DFT results

a MnCu4In(10-10) slab (P63mc) was studied in RPBE (remark: on (10−10), next to Mn), where its transition-state energy for splitting H2 in RPBE equals 0.39 eV. a-Ge36Te64 was studied in r2SCAN+rVV10 (remark: a learned potential made the glass), where its density equals 5.404 g/cm³, its Young's modulus equals 23.543 GPa, its mean coordination equals 2.760, its mean bond length equals 2.681 Å and its formation energy equals 0.058 eV/atom. Within HSE06+D3, ordered Mo0.5W0.5S1.75Te0.25 (P3m1) (+1.6% axial strain in the [11-20] direction) is found to have a volume of 18.8 Å³ per atom. Within r2SCAN's bands fitted to HSE06's (with spin-orbit coupling), ordered Mg0.75Zn0.25O (Pm-3m) is found to have a band gap of the bands used, in HSE06 with spin-orbit coupling of 4.20 eV. Within r2SCAN, the 193Ir Mössbauer resonance in Mg2IrAu (P4/mmm) is found to have an isomer shift against Ir metal (Ir) of -0.50 mm/s. orthorhombic Ag2SO4 (Fddd) was studied in r2SCAN, where its electron density of states mass equals 0.48 m_e, its effective density of conduction states at 300 K equals 8.3e+18 per cm³, its distance to the next conduction band equals 2.69 eV, its hole mass equals 2.1 m_e, its hole density of states mass equals 3.8 m_e and its effective density of valence states at 300 K equals 1.8e+20 per cm³. Within HSE06, CsCuAuBr6 (P1) is found to have a theoretical least direct gap of 2.00 eV and a theoretical band gap with spin-orbit coupling of 1.85 eV. Within r2SCAN+rVV10 shifted to the HSE06 gap, Pb3Bi2Te6 (R-3m) is found to have a refractive index at long wavelengths of 4.87, an electronic permittivity of 23.7, a refractive index at 589 nm of 7.69, a birefringence at long wavelengths of 0.101, a birefringence at 589 nm of 1.239 and an onset of direct absorption at 1 per μm of 1.21 eV. Within r2SCAN+U, Ba2Cu2FeF12 (P-1) is found to have an energy above hull of 0.0 meV/atom and a density of 5.04 g/cm³. Within r2SCAN, a neutral vacancy on the Rh sublattice (V_Rh) (site 4 of 4) in Ta2MoRh9 (P4/mmm) (48-atom supercell) is found to have a mean outward shift of the defect site's first shell of neighbours of -0.046 Å and a largest shift of a host atom of 0.101 Å. Within HSE06, CaTaO2N (Pmc21) is found to have a theoretical least direct gap of 2.74 eV, a theoretical band gap with spin-orbit coupling of 2.64 eV and a theoretical least direct gap with spin-orbit coupling of 2.70 eV. In the lab, CaTaO2N (orthorhombic perovskite, Pnma) shows a band gap of 2.4 eV (powder, diffuse reflectance). Zr2IrZn16 (R3m) was studied in r2SCAN, where its plasma frequency equals 2.98 eV, its rms Fermi velocity equals 4.57 ×10⁵ m/s, its resistivity times mean free path equals 27.5 ×10⁻¹⁶ Ω m², its lowest plasma frequency equals 2.48 eV, its highest plasma frequency equals 3.21 eV and its resistivity times mean free path along best axis equals 24.0 ×10⁻¹⁶ Ω m². S on C's site in Al2CS (I-42d) (in the growth that favours it most) was studied in r2SCAN with HSE06 band edges (remark: further charges may be stable), where its formation energy with Fermi level in mid gap equals -0.28 eV. Within PBEsol, LuWO4 (P2/c) is found to have a volume of 11.7 Å³ per atom. shirokshinite (K0.5Na0.5MgSi2O5F) was studied in PBEsol, where its lowest optical phonon at the zone centre (negative if imaginary) equals 59.41 cm⁻¹, its mean electronic relative permittivity equals 2.489 and its long-wavelength refractive index (mean over directions) equals 1.578. NaSr3NbO6 (R-3c) (600 K) was studied in r2SCAN, where its lattice thermal conductivity within one 100 nm grain (a) equals 1.8 W/(m K), its lattice thermal conductivity within one 100 nm grain (b) equals 1.8 W/(m K) and its lattice thermal conductivity within one 100 nm grain (c) equals 1.9 W/(m K).